Simulation summary

Crystal, Symmetry, Case, Functional, Remark, Result, measured
lead difluoride (PbF2), "Fm-3m, No. 225", -, DD-r²SCANH with spin-orbit coupling, -, offset of the lowest direct gap above the band gap computed with DD-r²SCANH 0.13 eV, -
zinc silicon nitride (ZnSiN2), "R3m, No. 160", +1.5% isotropic strain within the (0001) plane, vdW-DF, -, m_e* 0.19 m₀, -
Na2MgSnTe4, I-42m, element: Na, "PBEsol, harmonic", -, "lowest Γ-point optical phonon frequency (PBEsol, negative if imaginary) 47 cm⁻¹; PBEsol wavenumber of the highest mode at q = 0 with no LO-TO correction 249 cm⁻¹; minimum phonon wavenumber over wave vectors that double the unit cell (DFT-PBEsol, negative when imaginary) 27 cm⁻¹; PBEsol frequency of the most unstable phonon mode (negative, or 0 if no mode is unstable) 0 cm⁻¹; upper edge of the PBEsol phonon spectrum 264 cm⁻¹; mean vibrational frequency calculated with the PBEsol functional 105 cm⁻¹", -
Y6CoInSi, "Immm, No. 71", -, r2SCAN, -, calculated density 5.16 g/cm3; energy above the convex hull of competing phases 8 meV atom⁻¹; cohesion energy 4.49 eV/atom; DOS at E_F 0.54 per eV per atom, -
Cd2SeTe, "P-4m2, No. 115", -, PBEsol+D3(BJ), -, calculated band gap 0.64 eV, -
NaZnAs, Pnma, -, HSE06, -, calculated band gap 1.22 eV, -
rock-salt zinc(II) oxide, "Fm-3m, No. 225", -, HSE06@PBE, -, calculated band gap 2.72 eV, ZnO (phase not stated): band gap = 3.2 eV (probably optical gap)
LaPd2Ge2, "I4/mmm, No. 139", -, PBEsol, -, lowest Γ-point phonon frequency excluding acoustic modes (imaginary reported as negative) 49.87 cm⁻¹, -
antifluorite dipotassium sulfide, -, -, PBEsol, -, shear modulus (VRH average) 10.13 GPa; Hill Young's modulus E_H 26.12 GPa; stiffness matrix element C11 36.72 GPa; stiffness matrix element C12 12.70 GPa; stiffness matrix element C44 9.04 GPa, -
HfO2, P42/nmc, "(100) surface, 7.2 Å film", r2SCAN, -, valence band maximum below the vacuum level 6.22 eV, -
CsAu2, P6/mmm, -, PBE, doubtful, mean Fermi speed 9.355 10⁵ m/s, -
lutetium orthoarsenate (LuAsO4), "I41/amd, No. 141", -, r2SCAN, -, calculated density 6.91 g/cm3; energy above the convex hull of competing phases -207 meV atom⁻¹; cohesion energy 5.67 eV/atom, -
Hg3SnF6, P-1, -, r²SCAN+rVV10 with independent particles and HSE06's gap, -, electronic contribution to the relative permittivity at the independent-particle level 4.52; spread in the absorption edge across light polarizations 0.27 eV; theoretical maximum solar cell efficiency for a film 500 nm thick 5.2 %; α(589 nm) 0.00 per μm, -
sulvanite-type Cu3NbTe4, -, "temperature: 600, bands: hse06, doping: 21", "Boltzmann transport with scattering in proportion to the density of states (r²SCAN's bands fitted to HSE06's, with spin-orbit coupling)", -, thermopower at 600 K for electron doping of 10²¹ cm⁻³ in the DOS scattering model -64 μV/K; thermoelectric power for 10²¹ holes/cm³ at 600 K assuming a relaxation time inversely proportional to the density of states -3 μV/K, -
MgZnO2, "I-42d, No. 122", -, HSE06, -, calculated minimum direct band gap 3.73 eV; calculated density 4.25 g/cm3; energy above the convex hull of competing phases 60 meV atom⁻¹, "MgZnO2 (alloy, P63mc): band gap = 4.5 eV (film)"
Hg6(PF6)Te4F3, R-3, -, r2SCAN, -, calculated Kane energy at the minimum direct band gap 0.02 eV, -
CsZn2(BO3)Cl2, "R32, No. 155", -, r²SCAN+rVV10, -, calculated density 3.20 g/cm3; energy above the convex hull of competing phases 39 meV atom⁻¹; cohesion energy 4.47 eV/atom, -
BaPbHf2O6, "R3, No. 146", -, r2SCAN, -, cell volume per atom 14.4 A^3/atom, -
"WC–HfO2–SiO2 trilayer (HfO2 thickness 2.4 nm, SiO2 thickness 0.7 nm, cap-plane Sc count 1, O-plane N count 2)", -, -, PBE, -, work of separation W_sep 6.29 J m-2, -
Sc3AlN4, "I4/mmm, No. 139", -, LAK, -, harmonic mean of the directional hole effective masses 0.371 m₀, -
BaPd2P4, I4/mmm, -, r²SCAN+rVV10, -, fraction of incident solar radiation absorbed by a flat surface 57 %; plasmonic FOM (−Re ε/Im ε) at 633 nm 0.00; R(633 nm) 40 %, -
Cu3S8, "R-3, No. 148", -, r2SCAN, -, magnetic moment per atom 0.00 μB per atom, -
chromium silicon tritelluride (CrSiTe3), "R-3, No. 148", -, r2SCAN, -, calculated density 5.22 g/cm3; energy above the convex hull of competing phases -64 meV atom⁻¹; cohesion energy 3.33 eV/atom, "density = 5.621 g/cm³ (hexagonal, calculated from X-ray cell)"
Zn2SCl2, "I-4m2, No. 119", -, r²SCAN+D4, -, enthalpy of formation -1.24 eV/atom, -